Calculated properties

| crystal | symmetry | case | method | remark | result | expt. |
|---|---|---|---|---|---|---|
| Pm-3m TbMg(100) on F-43m ZnSe(100) | - | - | r2SCAN+rVV10 with HSE06 band edges | this method failed a lab check: a barrier's change between two metals on one substrate; 4f levels left out | n-type barrier height 0.76 eV; p-type barrier height 1.58 eV | - |
| AmS2Cl2 | C2/m | - | r2SCAN+rVV10 | - | formation energy relative to the convex hull 124 meV per atom; cohesive energy 3.80 eV atom⁻¹; ρ 4.71 g/cm^3; energy of formation including the spin-orbit interaction -1.543 eV atom⁻¹ | - |
| a-SrTiO3 | - | C interstitial, mean over sites | HSE | this method failed its lab check; a learned potential made the glass | transition level ε(+/0) measured from the VBM 3.47 eV; transition level ε(+/0) measured down from the CBM 1.33 eV; transition level ε(0/-) measured from the VBM 3.77 eV; transition level ε(0/-) measured down from the CBM 1.03 eV; transition level ε(-/2-) measured from the VBM 3.85 eV; transition level ε(-/2-) measured down from the CBM 0.96 eV | - |
| Cu3Au-type CrPt3 | - | - | WC | - | density of states within about 0.4 eV of the Fermi energy 1.086 states/eV per atom; spin polarisation in the vicinity of the Fermi level 59.01 %; largest on-site spin moment 2.510 Bohr magnetons | ordered moment = 2.88 μB (for Cr, polarized neutron diffraction) |
| NiCu3Al4 | P4/mmm | - | r²SCAN | - | formation energy from the elements -0.33 eV atom⁻¹ | - |
| Ba2CuAs3 | Fmmm | - | r2SCAN+rVV10 | - | colour parameter L* 70; colour parameter a* -2; b* (CIELAB color) -1; colour coordinate C* (CIELAB) 3 | - |
| amorphous Ge13Se50Te37 | - | - | r²SCAN | a learned potential made the glass | low-frequency dielectric constant 17.6 | - |
| Si10C9 | C222 | carriers: holes | HSE06 with spin-orbit coupling where it matters, at 300 K | - | HSE06 hole DOS mass 1.45 m_e | - |